Laboratory data

When Ge2Bi2Te5 (trigonal, P-3m1, Z = 1, 87 K) is measured, the unit cell volume is 274 Å³.
When CsS (Immm, 8 atoms per cell, diffraction) is measured, the unit cell volume is 351.7 Å³.
Researchers measured GdHg3 (Ni3Sn type, P63/mmc, 8 atoms per cell) and found that its unit cell volume is 183.9 Å³.
Researchers measured C7H7N2O3 (P-1, Z = 2, 100 K, diffraction) and found that its unit cell volume is 345.3 Å³.
Researchers measured Co2MnGe (L2_1 full Heusler, Fm-3m, 16 atoms per cell) and found that its unit cell volume is 189.4 Å³.
When Ni3W3C (θ (E9_3), Fd-3m, 112 atoms per cell) is measured, the unit cell volume is 1411 Å³.
Researchers measured W (Im-3m, 2 atoms per cell) and found that its unit cell volume is 32.77 Å³.
Researchers measured AgAlSe2 (chalcopyrite, I-42d, Z = 4, 298 K) and found that its unit cell volume is 383.6 Å³.
Researchers measured TlYb3C (cubic antiperovskite, Pm-3m, 5 atoms per cell) and found that its unit cell volume is 113.7 Å³.
Researchers measured Co (bcc, Im-3m, 2 atoms per cell) and found that its unit cell volume is 22.59 Å³.
Researchers measured GaMo4Se8 (F-43m, Z = 4, 300 K, X-ray powder diffraction) and found that its unit cell volume is 1053 Å³.
Researchers measured C3H3O4N2F2 (P21/c, 56 atoms per cell, 293 K, diffraction) and found that its unit cell volume is 588.2 Å³.
When K6ZnS4 (P63mc, Z = 2, powder X-ray diffraction) is measured, the unit cell volume is 631.3 Å³.
Researchers measured C10H4F3O3 (P-1, 40 atoms per cell, 150 K, diffraction) and found that its unit cell volume is 457.7 Å³.
Researchers measured KNaLaNbO5 (P4/nmm, Z = 2, 295 K, powder XRD) and found that its unit cell volume is 278.6 Å³.
When Yb3Al5O12 (Ia-3d, 160 atoms per cell, 293 K, diffraction) is measured, the unit cell volume is 1697 Å³.